Formula	Space group	measured	Method	Remark	Result
bismuth copper iron oxide (Bi₂CuFeO₆)	R3	-	Boltzmann equation in r²SCAN+U	without scattering by spins	lattice thermal conductivity anisotropy κ_max/κ_min at 300 K (r2SCAN+U, BTE) 1.23; lattice thermal conductivity along the least conductive direction at 300 K (BTE, r2SCAN+U) 3.21 W/m·K; κl,avg at T = 300 K from r²SCAN+U 3.70 W/m·K
delafossite CuFeO2	R-3m	thermal conductivity 6 W/(m K) (304 K)	Boltzmann equation in r²SCAN+U	without scattering by spins	lattice thermal conductivity anisotropy κ_max/κ_min at 300 K (r2SCAN+U, BTE) 1.90; lattice thermal conductivity along the least conductive direction at 300 K (BTE, r2SCAN+U) 17.14 W/m·K; κl,avg at T = 300 K from r²SCAN+U 22.3 W/m·K
As₂Cu₅O₁₀	P1̄	-	Boltzmann equation in r²SCAN+U	without scattering by spins	lattice thermal conductivity anisotropy κ_max/κ_min at 300 K (r2SCAN+U, BTE) 2.70; lattice thermal conductivity along the least conductive direction at 300 K (BTE, r2SCAN+U) 1.53 W/m·K; directionally averaged κL at 300 K (BTE, r2SCAN+U) 2.77 W/m·K